DFT results

| formula | space group | system | method | bulk modulus K [GPa] | experimental value |
|---|---|---|---|---|---|
| Lu2GeO5 | C2/c | - | r2SCAN+rVV10 | 80 | - |
| CrRu | P63/mmc | - | DFT-r2SCAN | 296 | - |
| Co15Ge2Si3 | Immm | - | DFT-r2SCAN | 209 | - |
| ZrH₃ | Pm-3n | - | DFT-r2SCAN | 147 | - |
| IrRuO4 | P21/c | 1 + 1 superlattice | SevenNet-l3i5 (machine-learned potential) | 279 | - |
| Si₃N₄ | C2/m | - | DFT-r2SCAN | 127 | Si3N4 (P63/m): bulk modulus = 270 GPa (equation of state) |
| Y3HfZr2N6 | C2/m | - | DFT-r2SCAN | 218 | - |
| La3PN | P21/m | - | r2SCAN+rVV10 | 40 | - |
| Na₈SeO₃ | Pm-3m | - | DFT-PBEsol | 38 | - |
| NiZr₂As₄ | P-4m2 | - | DFT-PBEsol | 133 | - |
| Ag₂P₂O₅F₂ | C2/c | - | r2SCAN+rVV10 | 41 | - |
| GaV₄Ta₄Ge₃ | P2/m | - | PET-OMat-S (machine-learned potential) | 184 | - |
| ScZn₂LiS₄ | R3m | - | DFT-r2SCAN | 63 | - |
| TiThYRbO₆ | P4/nmm | - | r2SCAN+rVV10 | 120 | - |
| Ni₆HfGe₆ | P6/mmm | - | DFT-PBEsol | 172 | - |
| Co₃Mn₄ | I4/mmm | - | DFT-r2SCAN | 162 | - |
| GeSi₄Se₄S₂ | I-4m2 | - | DFT-r2SCAN | 37 | - |
| InPd₅Sc₄ | P4/mmm | - | DFT-r2SCAN | 123 | - |
| TaLaO₄ | Cmc2₁ | - | DFT-r2SCAN | 140 | - |
| In₂NiMg₈ | Immm | - | DFT-r2SCAN | 47 | - |
| AgS2O7 | P-1 | - | DFT-r2SCAN | 31 | - |
| MoZnS₄ | P2/c | - | PET-MAD-S 1.6 (machine-learned potential) | 28 | - |
| IrMo₃Ti₄ | Pmmm | - | DFT-r2SCAN | 198 | - |
| InFeLa₂O₆ | P2₁/c | - | r2SCAN+U | 167 | - |
| Zr6AlN | R-3 | - | DFT-r2SCAN | 112 | - |
| Bi2In2SO5 | P1 | - | DFT-PBEsol | 86 | - |
| ordered Mg₀.₈Zn₀.₂O | C2/m | - | DFT-r2SCAN | 171 | - |
| TiNbS₃Te | P3m1 | - | rVV10 | 44 | - |
| C₈H₂O₄Cl₄ | P2₁/c | - | r2SCAN+rVV10 | 13 | - |
| Ga₂Pd₂MgSr | P-3m1 | - | DFT-r2SCAN | 70 | - |
| IrMg₂Sb | P6₃/mmc | - | DFT-r2SCAN | 105 | - |
| SnPd₅Se₂ | I4/mmm | - | r2SCAN+rVV10 | 62 | - |